DFT results

Formula, Symmetry, System, Functional, Remark, Result, expt.
MgAu₂Zn, I4̄m2, -, r2SCAN meta-GGA, -, V_zz at the Mg nucleus 0.73 ×10²¹ V/m²; η_Q(Mg) 0.00; abs(C_Q) for Mg 3.51 MHz; highest ν_NQR(Mg) 1.05 MHz; V_zz at the Zn nucleus 0.65 ×10²¹ V/m²; η_Q(Zn) 0.00, -
VCo, Pm3̄m, -, PBEsol+SOC, -, N(E) within ~0.2 eV of E_F 1.096 states/eV per atom; max. atomic spin moment m_s 1.178 μB; magnitude of the largest atomic orbital magnetic moment 0.037 μB, -
C₁₇H₁₄CoN₂O₄, P1̄, -, r2SCAN+rVV10, -, C 2p orbital occupancy per atom 2.6; centroid of the occupied C 2p PDOS (E_VBM = 0) -5.84 eV; O 2p orbital occupancy per atom 4.7; centroid of the occupied O 2p PDOS (E_VBM = 0) -4.23 eV, -
MnFe₂Ni₉, P4/mmm, -, r2SCAN meta-GGA, -, distance between the nearest iron and nickel atoms 2.46 angstrom; d_NN(Ni–Ni) 2.48 angstrom; distance between the nearest manganese and nickel atoms 2.49 angstrom, -
Ac₂AgPO₂, R3m, -, r2SCAN meta-GGA, -, cell volume per atom 21.0 Å³ per atom, -
Zr3InN2, P63/mmc, "neutral Zr-on-In antisite, 36-atom cell, from the pure elements", HSE06 hybrid DFT, doubtful: it includes the strain energy of another functional's geometry, energy of formation 0.62 eV, -
Li₂ZnCl₄, Pnma, -, r2SCAN meta-GGA, -, maximum phonon frequency 370 1/cm; frequency of the highest longitudinal optical (LO) mode at the Γ point 370 1/cm; average phonon wavenumber 179 1/cm; first-moment Debye temperature 342 K; largest phonon band gap 0 1/cm; zero-point energy 33.2 meV atom⁻¹, -
Li3Tl, Fm-3m, -, r2SCAN meta-GGA, -, cell volume per atom 18.3 Å³ per atom, volume = 18.55 Å³/atom (diffraction)
Ti₂Ge₂O₅, P4̄m2, -, r2SCAN+U, -, cell volume per atom 13.1 Å³ per atom, -
Sc₅Rh₂PdIn₂, P4/mbm, -, r2SCAN meta-GGA, -, lightness in the CIE L*a*b* color space 77; a* coordinate in CIELAB color space 3; CIELAB yellow-blue coordinate b* 1; metric chroma C*_ab 3, -
C₁₉H₁₂INO, P2₁, -, HSE06 hybrid DFT, -, theoretical bandgap energy 3.38 eV, -
PdNb₂S₄Se₂, C2/m, "two-dimensional crystal, thickness 1 layer", rVV10, -, cleavage energy E_cl 0.45 J/m², -